Experiment gives Al2Se3 (Cc) a volume of 24.63 Å³/atom (diffraction). At the SOGGA level, dialuminum triselenide (Cc, no. 9) shows a cell volume per atom of 24.1 Å³ per atom. According to PET-OMat-S (machine-learned potential), Zr2PtNiGe2 (P-4m2, no. 115) has a cell volume per atom of 18.5 Å³ per atom. According to r2SCAN+rVV10, MgPSeS2 (C2/m, no. 12) has a cell volume per atom of 22.1 Å³ per atom. According to r2SCAN+rVV10, HfSbSe4 (C2/m) has a cell volume per atom of 26.3 Å³ per atom. Experiment gives PdTe (P63/mmc) a volume of 21.17 Å³/atom (diffraction). According to MACE-MPA-0 (machine-learned potential), palladium monotelluride (R3m, no. 160) has a cell volume per atom of 23.3 Å³ per atom. At the HSE06 hybrid DFT level, Zr2P2O (C2/m, no. 12) (-3% biaxial strain in the (100) plane) shows a cell volume per atom of 18.0 Å³ per atom. At the r2SCAN+U level, MnV(PO4)2 (P21/m, no. 11) shows a cell volume per atom of 11.8 Å³ per atom. According to GGA-PBEsol, Zr8NiPtGa2 (P422, no. 89) has a cell volume per atom of 19.3 Å³ per atom. In the lab, Na3PS4 (P-421c) shows a volume of 21.44 Å³/atom (300 K, diffraction). At the HSEsol level, tetragonal sodium tetrathiophosphate (P-421c, no. 114) shows a cell volume per atom of 20.8 Å³ per atom. At the r2SCAN meta-GGA level, TaW2N5 (P3m1, no. 156) shows a cell volume per atom of 9.9 Å³ per atom. At the DFT-LDA level, Pb3CdS4 (P4/mmm, no. 123) shows a cell volume per atom of 24.0 Å³ per atom. At the r2SCAN+rVV10 level, Mg2GaPN4 (Pmn21, no. 31) shows a cell volume per atom of 10.9 Å³ per atom. When unstrained CoSn2 (I4/mcm) is measured, the volume is 18.42 Å³/atom (diffraction). According to SG4, cobalt distannide (I4/mcm, no. 140) (-1.5% uniaxial strain along [110]) has a cell volume per atom of 17.5 Å³ per atom. According to r2SCAN meta-GGA, Ca3Ag2Sn4 (C2/m, no. 12) has a cell volume per atom of 26.5 Å³ per atom. According to r2SCAN+U, Na2GaVF8 (Cmmm, no. 65) has a cell volume per atom of 12.6 Å³ per atom. Experimentally, Mg3(BO3)2 (Pnnm) has a volume of 9.29 Å³/atom (diffraction). At the r2SCAN meta-GGA level, trimagnesium diborate (Pnnm, no. 58) shows a cell volume per atom of 9.3 Å³ per atom. Experimentally, LiYF4 (I41/a) has a volume of 11.93 Å³/atom (diffraction). At the r2SCAN meta-GGA level, scheelite lithium yttrium tetrafluoride shows a cell volume per atom of 11.9 Å³ per atom. At the r2SCAN meta-GGA level, BaInSn (P63/mmc, no. 194) shows a cell volume per atom of 35.0 Å³ per atom. According to r2SCAN+rVV10, RbCaRhCl6 (P312) has a cell volume per atom of 29.8 Å³ per atom. In experiments on C20H18N2O2S2 (P-1), the volume is 9.63 Å³/atom (100 K, diffraction). At the r2SCAN+rVV10 level, C20H18N2O2S2 (P-1, no. 2) shows a cell volume per atom of 9.3 Å³ per atom. According to vdW-DF-cx, MnFeTe2 (P-4m2) has a cell volume per atom of 20.9 Å³ per atom. According to r2SCAN meta-GGA, Mg3Co2Cu (Cmmm, no. 65) has a cell volume per atom of 13.8 Å³ per atom. At the r2SCAN+rVV10 level, NH4AgMoSe4 (P1) shows a cell volume per atom of 18.0 Å³ per atom. According to r2SCAN meta-GGA, NbW2MoB4 (Amm2, no. 38) has a cell volume per atom of 10.6 Å³ per atom.